Computed values

When V2SiO5 (I41/amd) (-3% uniaxial deformation along [001]) is calculated with r2SCAN meta-GGA, the lowest optical phonon frequency at Γ (imaginary shown as negative) is 63.01 cm-1.

We ran r2SCAN+U on K2CoCl2F2 (C2/m) and found that its ⟨V_Bader⟩(K) is 20.1 Å3, its ⟨V_Bader⟩(Co) is 10.6 Å3, its ⟨V_Bader⟩(Cl) is 31.4 Å3 and its ⟨V_Bader⟩(F) is 15.4 Å3.

When mullite-type BiMn2O5 is calculated with rev-vdW-DF2, Reuss's bound, as under hydrostatic pressure, the K0 is 143 GPa. Measurements on it find a bulk modulus of 138 GPa (synchrotron powder XRD in diamond anvil cell).

We ran r2SCAN meta-GGA on SrPtAu2In (Imm2) and found that its calculated band gap with SOC is 0.00 eV.